compound & symmetry & system & measured & theory & remark & result \\
\hline
LaYO$_3$(100) on Y$_3$Al$_5$O$_{12}$(110) & - & - & - & r2SCAN+rVV10 with HSE06 band edges & - & VBO (LaYO$_3$ − Y$_3$Al$_5$O$_{12}$) 0.55 eV \\
monoclinic CsTlHg$_2$F$_8$ & P2/m, monoclinic & - & - & r2SCAN shifted to the HSE06 gap & - & refractive index along the b axis at 589 nm 1.62; index of refraction at 34° to the a-axis for a wavelength of 589 nm 1.65; refractive index at 589 nm at 38° to the c axis 1.71 \\
tetragonal Mn$_2$CoZn & P4/mmm, tetragonal & - & - & DFT-r2SCAN & - & E$_{form}$ -0.20 eV/atom \\
orthorhombic Y$_2$GeO$_5$ (yttrium oxyorthogermanate) & Pnma, orthorhombic & T = 300 K & - & DFT-r2SCAN & - & κ$_{lat}$ (a axis) 7.2 W/m·K; lattice thermal conductivity along the b axis 12 W/m·K; phonon thermal conductivity parallel to c 6.9 W/m·K \\
tetragonal CuIn$_2$PSe$_2$ & I$\bar{4}$m2, tetragonal & - & - & PET-OMat-S (machine-learned potential) & - & Voigt–Reuss–Hill shear modulus 24.35 GPa; modulus of elasticity (Hill average) 63.69 GPa; C11 95.81 GPa; C12 28.10 GPa; C13 44.09 GPa; C33 73.31 GPa \\
monoclinic Er$_4$Ni$_2$InGe$_4$ & C2/m, monoclinic & - & - & DFT-r2SCAN & 4f levels left out & calculated E$_g$ 0.00 eV \\
orthorhombic RhIr$_5$Ga$_6$ & Cmmm, orthorhombic & - & - & DFT-r2SCAN & - & 4d orbital population per Rh atom (occupied states) 8.4; occupied Rh 4d band center relative to the Fermi level -3.41 eV; 5d orbital population per Ir atom (occupied states) 8.1; occupied Ir 5d band center relative to the Fermi level -3.75 eV; 4s orbital population per Ga atom (occupied states) 1.0; occupied Ga 4s band center relative to the Fermi level -8.76 eV \\
YSi(001)/AlGaN$_2$(010) [wurtzite (10-10)] interface & - & - & - & r2SCAN+rVV10 & - & shortest film–substrate distance 2.27 Å; interface dipole Δ -1.21 eV \\
monoclinic TlInS & C2/m, monoclinic & - & - & DFT-r2SCAN & - & E$_{form}$ -0.43 eV/atom \\
triclinic LiCoP$_2$O$_7$ & P1, triclinic & - & - & r2SCAN+U & - & effective mass of holes at 21° to the bc-plane normal 3.6 m₀; m$_h$* (4° from b) 7.4 m₀; effective mass of holes in a direction inclined at 18° to [10$\bar{1}$] 18 m₀ \\
orthorhombic Cs$_2$AgTaSe$_4$ & Fddd, orthorhombic & uniaxially strained by +1% along [010] & - & DFT-HSE06 & - & calculated lowest direct bandgap 3.091 eV \\
orthorhombic LaBO$_3$ (lanthanum borate) & Pmma, orthorhombic & - & LaBO3 (high-temperature monoclinic, P21/m): density 5.12 g/cm³ (X-ray density) & DFT-r2SCAN & - & density 4.92 g/cm³; decomposition energy (negative if stable) 41 meV atom⁻¹; cohesive energy per atom 7.03 eV/atom \\
cubic TiV$_2$Ir & F$\bar{4}$3m, cubic & - & - & r2SCAN+D3(BJ)-ATM+SOC & - & electronic density of states near the Fermi level (within about 0.2 eV) 0.729 states/eV per atom; average band velocity magnitude at E$_F$ 3.593 10⁵ m/s \\
orthorhombic Ce$_2$Np$_2$S$_7$ & Imm2, orthorhombic & - & - & DFT-HSE06 & - & calculated minimum direct band gap 1.05 eV \\
Sr3Ta6Si4O26 & P-62m & Al on Si's site & - & r2SCAN with HSE06 band edges & further charges may be stable & number of unpaired electrons in the 0 charge state 1; number of unpaired electrons in the -1 charge state 0.00 \\
W(110)/CaWO$_4$(001) (scheelite structure) & - & - & - & r2SCAN+rVV10 with HSE06 band edges & - & Schottky barrier to the conduction band 1.35 eV \\
triclinic Re$_4$O$_9$Cl$_8$ & P$\bar{1}$, triclinic & - & - & DFT-HSE06 & - & calculated E$_g$ 1.63 eV \\
orthorhombic Y$_2$TeS$_2$ & Immm, orthorhombic & - & - & r2SCAN+rVV10 & - & K$_0$ 52 GPa \\
GaI & I4/mmm & - & - & r2SCAN+rVV10 & - & electron effective mass 0.31 m₀ \\
Ti3Co2Cu & P4/mmm & +1.5% biaxial strain in the (001) plane & - & PET-OMat-S (machine-learned potential) & - & lowest zone-center optical phonon frequency (negative if imaginary) 81.43 cm-1 \\
Al3BN4 & Cm & holes & - & HSE06 with spin–orbit coupling & - & absolute Seebeck coefficient S(T = 300 K) at doping level N = 1e+18 cm⁻³ 580 μV K⁻¹; absolute Seebeck coefficient S(T = 300 K) at doping level N = 1e+19 cm⁻³ 383 μV K⁻¹; absolute Seebeck coefficient S(T = 300 K) at doping level N = 1e+20 cm⁻³ 200 μV K⁻¹; absolute Seebeck coefficient S(T = 300 K) at doping level N = 1e+21 cm⁻³ 86 μV K⁻¹ \\
La(111)/C-terminated Ti$_3$AlC(111) (antiperovskite structure) & - & - & - & r2SCAN+rVV10 & - & work of separation 2.95 J m⁻²; work of adhesion W$_{ad}$ (at most 2γ_metal) 1.70 J m⁻²; contact angle θ 0 degrees; interfacial separation 1.59 Å \\
tetragonal BaHfN$_2$ & P4/nmm, tetragonal & sulfur-for-nitrogen substitution ($\mathrm{S_{N}}$), 2c site (0.25, 0.25, 0.68) & - & DFT-HSE06 & - & donor level (1+/0) above E$_v$ 2.29 eV; donor level (1+/0) below E$_c$ 0.00 eV \\
hexagonal Zr$_6$MnTe$_2$ & P$\bar{6}$2m, hexagonal & - & - & DFT-r2SCAN & - & reflectivity (450 nm) 48 %; reflectivity (550 nm) 54 %; reflectivity (633 nm) 56 %; reflectivity (650 nm) 55 % \\
crystalline Nb$_3$Al/HfO$_2$, with 2 O/nm² at the interface & - & - & - & DFT-r2SCAN & a learned potential made the glass; this method failed its lab check & effective gate work function φ$_m$,eff 3.860 eV \\
gamma-copper(I) bromide & F$\bar{4}$3m, cubic & - & volume 23.09 Å³/atom (diffraction) & DFT-HSE06 & - & average volume per atom 23.7 Å³/atom \\
rhombohedral KTlGe$_2$Br$_6$ & R3, rhombohedral & - & - & DFT-r2SCAN & - & E$_{form}$ -1.06 eV/atom \\
cubic YSc$_6$Se$_8$ & Fm$\bar{3}$m, cubic & - & - & DFT-r2SCAN & - & 11 component of the elastic stiffness tensor in Voigt notation 174 GPa; 12 component of the elastic stiffness tensor in Voigt notation 26.3 GPa; 44 component of the elastic stiffness tensor in Voigt notation 37.9 GPa \\
Ca2RhSi & Amm2 & - & - & DFT-r2SCAN & - & average volume per atom 24.2 Å³/atom \\
cubic HfNbZn$_2$ & Fm$\bar{3}$m, cubic & - & - & DFT-r2SCAN & without LO-TO splitting & highest phonon wavenumber at q = 0 (without LO–TO splitting) 195 cm-1 \\
monoclinic AsP$_3$ & Pm, monoclinic & - & - & r2SCAN+rVV10 & - & interlayer distance in the bulk crystal 5.48 Å; shortest interlayer contact 3.40 Å \\
TiSiO4 & P21 & - & - & rigid-ion Morse (force field) & - & average volume per atom 18.4 Å³/atom \\